Formula & Symmetry & System & Functional & Result & experiment \\
\hline
orthorhombic calcium zirconium trioxide & No. 62 & - & DFT (r2SCAN) & r2SCAN electronic dielectric constant 4.26 & - \\
PtRhNiTi & No. 47 & - & DFT (r2SCAN) & maximum ρλ over the transport axes 21.2 ×10⁻¹⁶ Ω m²; charge-current spin polarization P$_{j}$ -26 % & - \\
C9H9N3O5 & P21 & - & r²SCAN+rVV10 & conduction-band effective mass along b 7.7 m_e; effective mass of electrons at an angle of 17° to [101] 19 m_e; effective mass of electrons at an angle of 13° to [10$\bar{1}$] 46 m_e & - \\
Rb$_{2}$WO$_{4}$ (dirubidium tungstate) & No. 12 & - & DFT (r2SCAN) & Rb rms displacement from equilibrium along a, ⟨u_a²⟩^(1/2), at 298 K 0.146 Å; b-axis RMS displacement of Rb at 298 K 0.162 Å; root mean square atomic displacement (Rb, ∥ c, 298 K) 0.139 Å; W rms displacement from equilibrium along a, ⟨u_a²⟩^(1/2), at 298 K 0.120 Å; b-axis RMS displacement of W at 298 K 0.129 Å; root mean square atomic displacement (W, ∥ c, 298 K) 0.118 Å & - \\
Bi$_{2}$La$_{2}$TeSe & No. 99 & - & r²SCAN+rVV10 & partial DOS of Se 4p states at E$_{F}$ per eV and Se atom 0.015 & - \\
BeY$_{2}$O$_{4}$ & No. 14 & - & DFT (r2SCAN) & V/N 11.1 A^3/atom & BeY2O4 (Pnma): volume 12.98 Å³/atom (diffraction) \\
K2ZnCl2F2 & I4/mmm & - & DFT (r2SCAN) & principal component of the electric field gradient at the potassium site 1.27 ×10²¹ V/m²; asymmetry parameter η of the K EFG tensor 0.00; magnitude of the K quadrupole coupling constant 1.85 MHz; highest K NQR frequency 0.926 MHz; principal component of the electric field gradient at the zinc site -3.34 ×10²¹ V/m²; asymmetry parameter η of the Zn EFG tensor 0.00 & - \\
Al$_{3}$BC$_{3}$ & No. 194 & - & r²SCAN shifted to the HSE06 gap & lowest photon energy with direct absorption coefficient α$_{dir}$ ≥ 1 μm⁻¹ 3.92 eV; calculated excess of the optical onset over the energy gap 1.30 eV; lowest photon energy with direct absorption coefficient α$_{dir}$ ≥ 10 μm⁻¹ 4.49 eV; 589 nm absorption coefficient due to k-conserving transitions 0.00 per μm; ideal solar cell efficiency for a 0.5 μm thick absorber with direct absorption only 0.5 % & - \\
Ni10Mn3O16 & C2/m & - & r²SCAN+U & magnetization M 0.10 μB per atom & - \\
B$_{4}$O$_{5}$F$_{2}$ & No. 12 & - & r²SCAN+rVV10 & ΔE$_{hull}$ 74 meV per atom; atomization energy per atom 6.37 eV per atom; ρ 2.20 g/cc & - \\
Pt2SSe & P-4m2 & Sb substituting for S, 1 in 8 & DFT (r2SCAN) & unit-cell edge length a 3.600 Å; unit cell dimension c 6.350 Å; mean dopant–neighbour distance over the 4 closest atoms 2.514 Å; volume change per atom 2.287 % & - \\
Sn4Cd2STe5 & P3m1 & on the lattice of Sn4Ge2STe5 & DFT (r2SCAN) & mean nearest-neighbour (NN) spacing 2.967 Å; mean distance d$_{avg}$ of the 6 nearest atoms from the Cd site 3.032 Å & - \\